Simulation summary

a Pourbaix diagram (r2SCAN, with tabulated energies of ions and oxides) predicts that the hafnium vanadium silicide Hf9V11Si10 in P4, #75 (pH: 7) has a ΔG_pbx (pH 7, 1.23 V) of 8.49 eV/atom, a mole fraction of constituent elements other than O and H leached or evolved as gas at 1.23 V, pH 7 of 40 % and a volume of oxygen-bearing solid decomposition products relative to the original volume at 1.23 V and pH 7 of 1.2.